DFT results

[HSE06] C7H12AgNO3S [C2], (100) surface, ending in H over C, half a plane of H, Ag, S and H, from the bulk band edges: surface electron affinity = 0.71 eV
[LAK] Ca2MoO5 [C2], (100) surface, 12.9 Å film: surface electron affinity = 2.45 eV
[r2SCAN] Gd2HfO5 (001) [Cmcm, No. 63], Gd termination above O, from the bulk band edges: surface electron affinity = -0.19 eV
[HSE06] F2O7Te2V2 (010) [P-1, No. 2], O termination above F, from the bulk band edges: surface electron affinity = 3.99 eV
[r2SCAN] melilite-type Ca2Ge2O7Zn (110), Ca termination above 2 O, from the bulk band edges: surface electron affinity = 3.00 eV
[r2SCAN] Pt3V2S8 [Pbam], (100) surface, ending in S over Pt, S, S, V and S, from the bulk band edges: surface electron affinity = 5.07 eV
[r2SCAN+rVV10] rocksalt lead telluride (210) [Fm-3m, No. 225], half a layer of PbTe termination above PbTe, from the bulk band edges: surface electron affinity = 3.76 eV [measured: PbTe (Fm-3m): surface electron affinity = 4.6 eV (photoemission)]
[HSE06] stannite Ag2CdSe4Sn (103), Se termination above Sn, from the bulk band edges: surface electron affinity = 5.14 eV
[rSCAN] PbI2 (lead(II) iodide), sheet: electron affinity = 3.86 eV
[HSE06] BaO12Sc2Se4 (001) [P-1, No. 2], half a layer of BaSc termination above 2 O, from the bulk band edges: surface electron affinity = 0.85 eV
[HSE06] As4Ca3Ga2 (010) [Pnnm, No. 58], Ca termination above As, from the bulk band edges: surface electron affinity = 2.23 eV
[HSE06] ErNaSe2 (10-14) [R-3m, No. 166], Se termination above NaEr, from the bulk band edges (remark: 4f levels left out): surface electron affinity = 2.79 eV
[r2SCAN+rVV10] Sb2Se3 (antimony triselenide) [Fdd2, No. 43], (110) facet, SbSe termination above Se, from the bulk band edges: surface electron affinity = 4.25 eV [measured: Sb2Se3 (Pnma): surface electron affinity = 4.15 eV]
[PBEsol] BiSbSeTe2, sheet (remark: doubtful): electron affinity = 4.45 eV
[HSE06] La11O24Y5 (011) [C2, No. 5], 3 O termination above 3 O and 6 O, from the bulk band edges: surface electron affinity = 1.39 eV
[HSE06] CaZn2As2 [P-3m1], (10-11) surface, ending in Zn over As, from the bulk band edges: surface electron affinity = 2.78 eV